{"compound": "(100) FeMnCaAs2 surface", "space_group": "I-4m2", "system": "t_film = 3.8 Å", "method": "PBEsol", "magnetic moment per atom [Bohr magnetons per atom]": 0.98}
{"compound": "cubic tantalum(III) nitride", "method": "r2SCAN", "width of the transparency window above the lowest plasmon [eV]": 0.00, "bandwidth of hyperbolic dispersion [eV]": 0.00, "CIELAB L*": 96, "minimum ħω_p over polarizations [eV]": 10.99}
{"compound": "PtPdTe2", "space_group": "R3m", "method": "PET-OMAD-S (machine-learned potential)", "remark": "without LO-TO splitting", "maximum zone-center phonon frequency (no LO-TO splitting) [1/cm]": 202}
{"compound": "rutile germanium(IV) oxide", "system": "biaxially strained by +4.5% in the (100) plane", "experimental value": "unstrained GeO2 (rutile, P42/mnm): band gap 4.6 eV (single crystal, spectroscopic ellipsometry)", "method": "GW (G0W0 from PBE)", "theoretical energy gap [eV]": 2.56}
{"compound": "VSi2O6", "space_group": "P-1", "method": "r2SCAN+rVV10", "crystallographic density D_x [g/cm^3]": 3.09, "E_compound − E_competing phases [meV atom⁻¹]": 32, "cohesive energy [eV/atom]": 6.42}
{"compound": "half-Heusler ScPtSb", "space_group": "F-43m", "method": "HSE06+D3", "theoretical energy gap [eV]": 1.02}
{"compound": "Rb2Mg3SiAs4", "space_group": "C222", "method": "r2SCAN", "ΔE_f [eV/atom]": -0.70}
{"compound": "GeSi2O6", "space_group": "C2", "system": "-0.8% biaxial strain in the (001) plane", "method": "PET-OMAD-S (machine-learned potential)", "E_strained − E_unstrained [meV atom⁻¹]": 0.411, "average in-plane stress (tensile positive) [GPa]": -0.614}
{"compound": "delafossite AgInO2", "space_group": "R-3m", "method": "PET-MAD-S 1.6 (machine-learned potential)", "mean κ_lat (T = 300 K) [W m-1 K-1]": 14.34, "phonon thermal conductivity κ_ph in the plane normal to c at 300 K [W m-1 K-1]": 13.39, "c-axis component of the lattice thermal conductivity tensor at 300 K [W m-1 K-1]": 16.22, "κ_l,avg (300 K, no isotope scattering) [W m-1 K-1]": 14.39}
{"compound": "PtP3", "space_group": "Im-3", "method": "r2SCAN", "crystallographic density D_x [g/cm^3]": 7.08, "E_compound − E_competing phases [meV atom⁻¹]": 154, "cohesive energy [eV/atom]": 4.40, "DOS at the Fermi level [per eV per atom]": 0.46}
{"compound": "Zr3Fe4Ge4", "space_group": "Immm", "system": "double counting: fixed, kelvin: 600", "method": "PBEsol+DMFT at 600 K with a fixed double counting", "magnetic-ion contribution to the states at the poorer edge of the DMFT gap (0 if there is no gap or a wide band sets it) [%]": 0.0}
{"compound": "Eu2SrCl6", "space_group": "P-3m1", "system": "gap: HSE06, wavelength: 589, thickness: 500", "method": "an independent-particle absorption spectrum (r2SCAN, shifted to HSE06's gap)", "theoretical optical absorption edge minus bandgap [eV]": 0.10, "spread in the absorption edge across light polarizations [eV]": 0.03, "abs. coeff. (589 nm) [per μm]": 0.00, "theoretical maximum solar cell efficiency for a film 500 nm thick [%]": 0.1, "refractive index n (λ = 589 nm)": 1.73, "Δn at 589 nm": 0.002}
{"compound": "BeSiP2", "space_group": "P-4m2", "system": "carriers: holes, per-atom: 0.1", "method": "PBEsol", "superconducting transition temperature at a doping of 0.1 holes per atom [K]": 3.0, "superconducting critical temperature T_c at a hole doping of 0.1 per atom (anisotropic theory) [K]": 3.1, "EPC constant λ for p-type doping of 0.1 holes/atom": 0.48, "ħω_log at a doping level of 0.1 holes per atom [meV]": 29.6}
{"compound": "SmRbTe2", "space_group": "R-3m", "method": "self-consistent phonons (a learned potential corrected by PBEsol, on DFT's structure as the potential relaxed it when warm)", "vibrational Helmholtz free energy F_vib at T = 300 K from SCPH calculations with a PBEsol-corrected interatomic potential [meV atom⁻¹]": -71.9, "average atomic volume at 300 K calculated within SCPH on a PBEsol-corrected potential [Å³ per atom]": 37.70, "SCPH anharmonicity score at 300 K for the structure relaxed by a PBEsol-corrected machine-learned interatomic potential": 0.26}
{"compound": "WSSe", "space_group": "R3m", "system": "two-dimensional structure, 2L", "method": "LDA", "energy of cleavage [J m-2]": 0.24}
{"compound": "cubic zinc monoselenide", "experimental value": "highest zone-centre phonon 205 cm⁻¹ (zinc blende, powder, 300 K, Raman scattering)", "method": "rSCAN", "remark": "without LO-TO splitting", "maximum zone-center phonon frequency (no LO-TO splitting) [1/cm]": 208}
{"compound": "HfK4Te3Cl2", "space_group": "C2/m", "method": "r2SCAN+rVV10", "remark": "without LO-TO splitting", "maximum zone-center phonon frequency (no LO-TO splitting) [1/cm]": 207}
{"compound": "GaCdLiF6", "space_group": "P312", "method": "r2SCAN", "ion-clamped dielectric constant": 2.27, "lowest Γ-point optical vibrational wavenumber [1/cm]": 103, "maximum zone-center phonon frequency with LO-TO splitting [1/cm]": 589}
{"compound": "α-AlLuB4", "method": "r2SCAN", "magnetic moment per atom [Bohr magnetons per atom]": 0.00}
{"compound": "GaInN2", "space_group": "P-4m2", "experimental value": "In0.5Ga0.5N (alloy, wurtzite, P63mc): band gap 1.75 eV (film, 295 K, optical absorption)", "method": "PBE", "theoretical direct band gap [eV]": 0.333}
{"compound": "CaBCl5", "space_group": "Cm", "method": "r2SCAN+rVV10", "ΔE_f [eV/atom]": -1.69}
{"compound": "Li3La7B8O24", "space_group": "P1", "method": "r2SCAN", "ΔE_f [eV/atom]": -3.16}
{"compound": "lead scandium antimonate", "space_group": "R3", "system": "temperature: 300, carriers: holes, doping: 19", "method": "r2SCAN", "longitudinal modulus used as AMSET input [GPa]": 207}
{"compound": "CuScS2", "space_group": "P3m1", "method": "PET-OMAD-S (machine-learned potential)", "C44 [GPa]": 32.83, "Hill-averaged Poisson ratio": 0.310, "longitudinal acoustic velocity (polycrystalline average) [km s⁻¹]": 5.954, "polycrystalline transverse sound velocity [km s⁻¹]": 3.123, "Debye temperature (elastic) [K]": 400.7}
{"compound": "Heusler Cu2HfAl", "space_group": "Fm-3m", "method": "r2SCAN", "ΔE_f [eV/atom]": -0.36}
{"compound": "defect chalcopyrite CdGa2S4", "space_group": "I-4", "method": "PET-OMAD-S (machine-learned potential)", "shear modulus (VRH average) [GPa]": 22.51, "E_VRH [GPa]": 56.82, "C11 [GPa]": 59.41, "C12 [GPa]": 26.12, "C13 [GPa]": 32.74, "C33 [GPa]": 56.63}
{"compound": "Sn2MgCaO6", "space_group": "R3", "method": "r2SCAN", "volume per atom [Å³ per atom]": 12.2}
{"compound": "MoSmBa2O6", "space_group": "C2/m", "method": "r2SCAN+U", "crystallographic density D_x [g/cm^3]": 6.66, "E_compound − E_competing phases [meV atom⁻¹]": -10}
{"compound": "fluorite-type lanthanum dihydride", "space_group": "Fm-3m", "system": "biaxially strained by +1% in the (001) plane", "method": "LDA", "wavenumber of the lowest-lying optical phonon at the Brillouin zone centre (negative if imaginary) [1/cm]": 848.2}
{"compound": "tin ditelluride", "space_group": "P-3m1", "method": "r2SCAN+rVV10", "magnetic moment per atom [Bohr magnetons per atom]": 0.00}
{"compound": "strontium–oxygen defect pair in the GaN lattice", "method": "VASP (HSE06 on PBE+U geometries)", "defect level (VBM = 0) [eV]": 0.6195, "log₁₀ of the hole capture coefficient C_p [cm³/s]": -6.61, "electron radiative capture coefficient [10⁻¹³ cm³/s]": 1.12}
{"compound": "YTe7", "space_group": "Pm-3m", "system": "wavelength: 532, thickness: 10", "method": "PBE, from the optical spectrum", "plasma frequency of the conduction electrons [eV]": 8.45}